DFT results

Calculations on Al₄AuMg (space group C2/m) with MACE-MPA-0 (machine-learned potential) yield a K_0 of 78 GPa.
Calculations on CaBiRhO6 (space group P-31c) with r2SCAN yield a K_0 of 99 GPa.
With r2SCAN, we obtain for FeTcTi₂ (space group Fm3̄m) a K_0 of 170 GPa.
With r2SCAN, we obtain for AgCa₂O₆Ru (space group R3) a K_0 of 102 GPa.
With r2SCAN, we obtain for Mo₃Ta (space group Imma) a K_0 of 257 GPa.
With PBEsol, we obtain for SrLuCuS3 (space group Cmcm) a K_0 of 64 GPa.
Calculations on chalcopyrite As₂MgSi with r2SCAN yield a K_0 of 66 GPa.
Calculations on Ta2Ti (space group I4/mmm) with PET-OMAD-S (machine-learned potential) yield a K_0 of 146 GPa.
With r2SCAN, we obtain for Os₂Re (space group Cmcm) a K_0 of 420 GPa.
With r2SCAN, we obtain for InScTiZr (space group P4/nmm) a K_0 of 83 GPa.
Calculations on Ag7ZnMnIn7Te12Se4 (space group P1) with r²SCAN+rVV10 yield a K_0 of 47 GPa.
Calculations on rock-salt SYb (space group Fm3̄m) with rVV10 yield a K_0 of 66 GPa. Experiment gives SYb (Fm-3m) a bulk modulus of 74 GPa.
With r2SCAN, we obtain for BaO₇P₂Zn (space group P1̄) a K_0 of 61 GPa.
Calculations on Fe₂Pd₃ (space group Cmcm) with r2SCAN yield a K_0 of 172 GPa.
Calculations on AlMgRh₂ (space group P4/mmm) with r2SCAN yield a K_0 of 172 GPa.
With r2SCAN, we obtain for Mg₅ScY₆ (space group Immm) a K_0 of 43 GPa.
Calculations on SrCaZn2Sn2 (space group P-3m1) with r2SCAN yield a K_0 of 45 GPa.
Calculations on Sc2ZrO (space group Cmmm) with r2SCAN yield a K_0 of 101 GPa.
With r2SCAN, we obtain for Ag₄Al₃La₂Zn (space group P4̄m2) a K_0 of 80 GPa.
With PET-MAD-S 1.6 (machine-learned potential), we obtain for PtGeSe (space group P213) a K_0 of 128 GPa.
With r2SCAN, we obtain for Sr5Al5Si (space group P-6m2) a K_0 of 40 GPa.
With optPBE-vdW, we obtain for Ag2AuIn (space group P4/mmm) a K_0 of 82 GPa.
With r²SCAN+rVV10, we obtain for BaSrMnS3 (space group Pnma) a K_0 of 51 GPa.
With r2SCAN, we obtain for FeGaMn₂ (space group Fm3̄m) a K_0 of 110 GPa.
Calculations on S₃Se₂Sn₃Te (space group R3) with PET-OMAD-S+D3(BJ) (machine-learned potential) (remark: doubtful: it relaxed to a cell whose proportions differ from the given one's by over 8%) yield a K_0 of 45 GPa.
With r2SCAN, we obtain for Ag₃NiY₄ (space group P4/mmm) a K_0 of 76 GPa.
Calculations on Ca₇In₃N₂ (space group Cmmm) with r2SCAN yield a K_0 of 48 GPa.
Calculations on ClOTi (space group Pmmn) with PBEsol, Reuss's bound, as under hydrostatic pressure yield a K_0 of 5 GPa. Experiment gives it a bulk modulus of 31 GPa (orthorhombic layered oxyhalide, ambient-pressure phase, 300 K, synchrotron x-ray powder diffraction).
Calculations on Np₃S₈Th₅ (space group R3̄m) with r2SCAN yield a K_0 of 109 GPa.
Calculations on I₃Si (space group R3̄) with vdW-DF2 yield a K_0 of 11 GPa.
With r²SCAN+rVV10, we obtain for Ba₂N₃Ta (space group C2/c) a K_0 of 70 GPa.
Calculations on B₂NbO₆Sr (space group P1̄) with r2SCAN yield a K_0 of 111 GPa.